Calculations on orthorhombic Pd2La3Si3 (Cmcm, No. 63) with r2SCAN meta-GGA yield a mean Bader basin volume (La) of 22.7 Å³, a mean Bader basin volume (Pd) of 23.3 Å³ and a mean Bader basin volume (Si) of 24.3 Å³. Calculations on cubic ZnFe2Ti (Fm-3m, No. 225) (double counting: fixed, bands: r2scan, kelvin: 600) with r2SCAN+DMFT at 600 K with a fixed double counting yield a magnetic ions' share of the states at the poorer edge of the gap by DMFT, taken as 0 if there is no gap or a wide band sets it of 0.00 %. As measured, C2H7N3O2 (P-1) has a = 4.345, b = 6.295, c = 8.543 Å (single crystal, 293 K, single-crystal X-ray diffraction, on the paper's own axes). Calculations on triclinic C2H7N3O2 (P-1, No. 2) with r2SCAN+D3(BJ) yield a lattice constant a of 4.256 Å, a lattice constant b of 6.265 Å, a lattice constant c of 8.424 Å, a density of 1.630 g/cm³ and a mean distance to the nearest neighbour of 1.126 Å. With r2SCAN meta-GGA, we obtain for cubic Al2Zr3LiN (Fd-3m, No. 227) a formation energy of -0.8 eV per atom.